DFT results

- ordered Nb<sub>0.5</sub>Ta<sub>0.5</sub>W in No. 35: DFT (r2SCAN) (remark: without LO-TO splitting) highest Γ-point phonon frequency 213 cm-1
- AgKSe in No. 129: r²SCAN+rVV10 (remark: without LO-TO splitting) highest Γ-point phonon frequency 153 cm-1
- NbV in No. 221: MACE-MPA-0 (machine-learned potential) (remark: without LO-TO splitting) highest Γ-point phonon frequency 205 cm-1
- Ir2CuAl in P3m1: PET-OMat-S (machine-learned potential) (remark: without LO-TO splitting) highest Γ-point phonon frequency 342 cm-1
- A15 CoV<sub>3</sub>: DFT (PBEsol) (remark: without LO-TO splitting) highest Γ-point phonon frequency 381 cm-1
- WRu<sub>2</sub>Ta<sub>3</sub> in No. 123: DFT (r2SCAN) (remark: without LO-TO splitting) highest Γ-point phonon frequency 206 cm-1
- Cu<sub>2</sub>PtNi in No. 139: DFT (r2SCAN) (remark: without LO-TO splitting) highest Γ-point phonon frequency 248 cm-1
- AuAgIn in F-43m: PET-MAD-S 1.6 (machine-learned potential) (remark: without LO-TO splitting) highest Γ-point phonon frequency 131 cm-1
- calcite-type ScBO<sub>3</sub>, at 3 GPa: DFT (PBEsol) (remark: without LO-TO splitting) highest Γ-point phonon frequency 1229 cm-1
- rock salt CsCl: DFT (PBEsol) (remark: without LO-TO splitting) highest Γ-point phonon frequency 98 cm-1 [measured: CsCl (Pm-3m): highest zone-centre phonon = 101 cm⁻¹ (film, far-infrared transmission)]
- MgO in Fm-3m: PET-OMAD-S (machine-learned potential) (remark: without LO-TO splitting) highest Γ-point phonon frequency 399 cm-1 [measured: highest zone-centre phonon = 396.5 cm⁻¹ (rocksalt, single crystal, 295 K, infrared reflectance)]
- Na<sub>6</sub>SiO in No. 187: SevenNet-l3i5 (machine-learned potential) (remark: without LO-TO splitting) highest Γ-point phonon frequency 311 cm-1
- Sr3ZrOsO7 in I4mm: SevenNet-0 (machine-learned potential) (remark: without LO-TO splitting) highest Γ-point phonon frequency 676 cm-1
- Sr<sub>7</sub>Cl<sub>2</sub>F<sub>12</sub> in No. 174: DFT (r2SCAN) (remark: without LO-TO splitting) highest Γ-point phonon frequency 379 cm-1
- half-Heusler MgLiP in No. 216: WC (remark: without LO-TO splitting) highest Γ-point phonon frequency 345 cm-1
- Al<sub>2</sub>WTi in No. 123, on the lattice of TiCuAl2: DFT (r2SCAN) (remark: without LO-TO splitting) highest Γ-point phonon frequency 402 cm-1
- TaVN2 in P-6m2: SevenNet-l3i5 (machine-learned potential) (remark: without LO-TO splitting) highest Γ-point phonon frequency 745 cm-1
- Mo<sub>2</sub>TiTa in No. 10: MACE-MPA-0 (machine-learned potential) (remark: without LO-TO splitting) highest Γ-point phonon frequency 241 cm-1
- GaIn<sub>2</sub>P<sub>3</sub> in No. 119: PET-OMAD-S (machine-learned potential) (remark: without LO-TO splitting) highest Γ-point phonon frequency 335 cm-1
- AgPdSn2 in P-3m1: MACE-MPA-0 (machine-learned potential) (remark: without LO-TO splitting) highest Γ-point phonon frequency 174 cm-1
- Cs2AgSbCl6 double perovskite in Fm-3m, at 6 GPa: DFT (PBEsol) (remark: without LO-TO splitting) highest Γ-point phonon frequency 338 cm-1 [measured: Cs2AgSbCl6 (Fm-3m) at ambient pressure: highest zone-centre phonon = 288 cm⁻¹ (powder, Raman)]
- CsPbFBr2 in P4/mmm: SevenNet-l3i5 (machine-learned potential) (remark: without LO-TO splitting) highest Γ-point phonon frequency 159 cm-1
- rock salt TaC, +1.6% biaxial strain in the (001) plane: DFT (LDA) (remark: without LO-TO splitting) highest Γ-point phonon frequency 590 cm-1
- PtPdGe in No. 119: DFT (r2SCAN) (remark: without LO-TO splitting) highest Γ-point phonon frequency 223 cm-1
- MgC<sub>2</sub>O<sub>4</sub> in No. 14: r²SCAN+rVV10 (remark: without LO-TO splitting) highest Γ-point phonon frequency 1653 cm-1
- HgMg<sub>2</sub>SeTe<sub>2</sub> in No. 119: DFT (PBEsol) (remark: without LO-TO splitting) highest Γ-point phonon frequency 273 cm-1
- LaScO3 in P-6m2: PET-OMAD-S (machine-learned potential) (remark: without LO-TO splitting) highest Γ-point phonon frequency 648 cm-1
- wurtzite ZnO in P63mc, +1.5% biaxial strain in the (0001) plane: DFT (PBEsol) (remark: without LO-TO splitting) highest Γ-point phonon frequency 519 cm-1 [measured: ZnO (P63mc): highest zone-centre phonon = 552 cm⁻¹ (the silent B1 mode, at 10 K, by inelastic neutron scattering, on a single crystal)]
- TiN, +0.8% uniaxial strain along [111]: DFT (PBEsol) (remark: without LO-TO splitting) highest Γ-point phonon frequency 533 cm-1
- Sb<sub>4</sub>C<sub>3</sub> in No. 166: PET-OMAD-S (machine-learned potential) (remark: without LO-TO splitting) highest Γ-point phonon frequency 558 cm-1
- Sc<sub>2</sub>PC<sub>2</sub> in No. 139: DFT (PBEsol) (remark: without LO-TO splitting) highest Γ-point phonon frequency 914 cm-1
- InO<sub>2</sub>H in No. 31: DFT (r2SCAN) (remark: without LO-TO splitting) highest Γ-point phonon frequency 2579 cm-1